DFT results

TaHfW₄Mo₂ (#115); SCAN+rVV10; density of states within about 0.2 eV of the Fermi level: 0.549 states/eV per atom
C₁₀H₆Br₆HgN₂ (#12); r2SCAN+rVV10 shifted to the HSE06 gap; refractive index at long wavelengths: 1.93; electronic permittivity: 3.71; refractive index at 589 nm: 1.99; birefringence at long wavelengths: 0.235; birefringence at 589 nm: 0.262; Abbe number: 20
SrY₂F₈ (#12), -1.5% uniaxial strain along [001], other dimensions held; DFT (PBEsol); lowest optical phonon at the zone centre (negative if imaginary): 14.45 cm⁻¹; mean electronic relative permittivity: 2.583; long-wavelength refractive index (mean over directions): 1.607
ScZrTiIn (#129); r2SCAN meta-GGA; shear modulus: 42.3 GPa; Young's modulus: 109 GPa; Poisson ratio: 0.28; density: 5.84 g/cm³; hydrostatic bulk modulus: 83.1 GPa; universal anisotropy index: 1.0
corundum-type vanadium trioxide, +2% uniaxial strain along [11-20]; r2SCAN meta-GGA; volume: 10.1 Å³/atom [lab value: unstrained V2O3 (R-3c): volume 9.91 Å³/atom (diffraction)]
Mg₃Pd₂Ga (#227); r2SCAN meta-GGA; shear modulus: 42.3 GPa; Young's modulus: 110 GPa; Poisson ratio: 0.30; density: 5.68 g/cm³; hydrostatic bulk modulus: 90.8 GPa; universal anisotropy index: 0.26
Ca₂Al₃Si₄ (#4), neutral Siᵢ defect, 36-atom cell, from the pure elements; HSE06 hybrid DFT (remark: doubtful: it includes the strain energy of another functional's geometry); formation energy: 2.49 eV
dihafnium nitride (#166); PET-OMAD-S (machine-learned potential); shear modulus (Hill average): 68.82 GPa; Young's modulus (Hill average): 182.7 GPa; elastic constant C11: 294.4 GPa; elastic constant C12: 116.2 GPa; elastic constant C13: 112.6 GPa; elastic constant C33: 312.2 GPa
CrSn₂F₆ (#2); r2SCAN+SOC; magnetic anisotropy constant: 0.42 MJ/m³; magnetic anisotropy energy: 0.36 meV per magnetic atom
Li₂InGaSe₄ (#121); GW (G₀W₀@r2SCAN); calculated band gap: 2.11 eV
LaCuPb (#194); r2SCAN meta-GGA; volume: 25.9 Å³/atom
Sc5Sb4Se (I4/m); r2SCAN meta-GGA; magnetic moment: 0.00 μB/atom